{"compound": "CsRbKSb", "space_group": "F-43m, no. 216", "method": "r²SCAN+rVV10", "K0 [GPa]": 15}
{"compound": "AuInGa", "space_group": "P4/nmm, no. 129", "method": "r²SCAN", "K0 [GPa]": 77}
{"compound": "cristobalite-type BAsO4", "method": "PET-OMAD-S (machine-learned potential)", "K0 [GPa]": 54, "measured": "bulk modulus = 49 GPa (powder, high-pressure X-ray diffraction)"}
{"compound": "WMoC", "space_group": "P31m, no. 157", "method": "r²SCAN", "K0 [GPa]": 333}
{"compound": "D022 VPd3", "method": "r²SCAN", "K0 [GPa]": 185, "measured": "VPd3 (alloy, Fm-3m): bulk modulus = 179.7 GPa (ultrasonic sound velocities at 10 MHz)"}
{"compound": "LiCaPb", "space_group": "P-6m2, no. 187", "method": "r²SCAN", "K0 [GPa]": 33}
{"compound": "InAl2P2As", "space_group": "P3m1, no. 156", "method": "PBEsol", "K0 [GPa]": 75}
{"compound": "PdAuSn", "space_group": "I4/mmm", "method": "PET-OMAD-S (machine-learned potential)", "K0 [GPa]": 119}
{"compound": "hcp Lu", "system": "P = 1.5 GPa", "method": "PET-OMAD-S (machine-learned potential)", "K0 [GPa]": 53, "measured": "Lu (hcp, P63/mmc) at ambient pressure: bulk modulus = 47.6 GPa (300 K)"}
{"compound": "PbFCl-type EuOCl", "space_group": "P4/nmm", "method": "PBE", "K0 [GPa]": 61}
{"compound": "InN", "space_group": "F-43m", "method": "SevenNet-0 (machine-learned potential)", "K0 [GPa]": 116, "measured": "InN (wurtzite, P63mc): bulk modulus = 125.5 GPa (X-ray diffraction)"}
{"compound": "L12 TiAl3", "space_group": "Pm-3m, no. 221", "method": "PET-OMAD-S (machine-learned potential)", "K0 [GPa]": 98, "measured": "TiAl3 (tI8, I4/mmm): bulk modulus = 105.6 GPa (polycrystal, average of single-crystal constants)"}
{"compound": "CsAlGe3O8", "space_group": "P-1", "method": "r²SCAN+rVV10", "K0 [GPa]": 115}
{"compound": "AgBiS2", "space_group": "R-3m, no. 166", "method": "PBEsol", "K0 [GPa]": 76}
{"compound": "CaO2", "space_group": "Cmce, no. 64", "method": "r²SCAN", "K0 [GPa]": 96}
{"compound": "ordered Mg0.5Cd0.5Se", "space_group": "R-3m, no. 166", "method": "PET-OMAD-S (machine-learned potential)", "K0 [GPa]": 66}
{"compound": "ReTcCoP", "space_group": "I-4", "method": "r²SCAN", "K0 [GPa]": 252}
{"compound": "SrSi2", "space_group": "P6/mmm, no. 191", "method": "r²SCAN+D3(BJ)-ATM", "K0 [GPa]": 61, "measured": "SrSi2 (SrSi2 type, P4332): bulk modulus = 50.3 GPa"}
{"compound": "AgCuGe2", "space_group": "P-3m1, no. 164", "method": "PET-OMat-S (machine-learned potential)", "K0 [GPa]": 66}
{"compound": "LiGeBr3", "space_group": "R3c, no. 161", "method": "r²SCAN+rVV10", "K0 [GPa]": 13}
{"compound": "TiHg", "space_group": "P4/nmm, no. 129", "system": "spin-restricted", "method": "r²SCAN", "K0 [GPa]": 97}
{"compound": "SrRu3Ir3As4", "space_group": "P-6m2", "method": "PBE", "K0 [GPa]": 191}
{"compound": "Ga2NP", "space_group": "P3m1, no. 156", "method": "PBEsol", "K0 [GPa]": 111}
{"compound": "Pt", "space_group": "Fm-3m", "method": "PET-MAD-S 1.6 (machine-learned potential)", "K0 [GPa]": 215, "measured": "bulk modulus = 277 GPa (equation of state from compression to 100 GPa)"}
{"compound": "HfTe5", "space_group": "Cmcm, no. 63", "method": "r²SCAN+rVV10", "K0 [GPa]": 25}
{"compound": "B1 NaF", "method": "PBEsol", "K0 [GPa]": 49, "measured": "bulk modulus = 48.3 GPa (rock salt, single crystal, 298 K, adiabatic, from single-crystal elastic constants, ultrasonic pulse)"}
{"compound": "Ba6CdSn3Nb2O18", "space_group": "P-3m1", "method": "r²SCAN", "K0 [GPa]": 150}
{"compound": "BaMg3TiN4", "space_group": "Cm", "method": "r²SCAN", "K0 [GPa]": 114}
{"compound": "BeB2", "space_group": "P6_3/mmc, no. 194", "method": "PBE", "K0 [GPa]": 222, "measured": "BeB2 (P6/mmm): bulk modulus = 163 GPa (ceramic, contains a small amount of Be2B, sample density 2.25 g/cm3)"}
{"compound": "wurtzite ZnS", "system": "+1.5% biaxial strain parallel to (0001)", "method": "PBEsol", "K0 [GPa]": 73, "measured": "unstrained ZnS (P63mc): bulk modulus = 76 GPa (single crystal)"}
{"compound": "4H-Au", "space_group": "P6_3/mmc, no. 194", "method": "PBEsol", "K0 [GPa]": 174, "measured": "Au (Fm-3m): bulk modulus = 173.5 GPa (single crystal, from literature single-crystal elastic constants)"}
{"compound": "ZnTe", "space_group": "F-43m, no. 216", "system": "P = 1.5 GPa", "method": "PET-OMAD-S (machine-learned potential)", "K0 [GPa]": 55, "measured": "ZnTe (zinc blende (ZnTe-I), F-43m): bulk modulus = 50.6 GPa (powder, high-pressure XRD)"}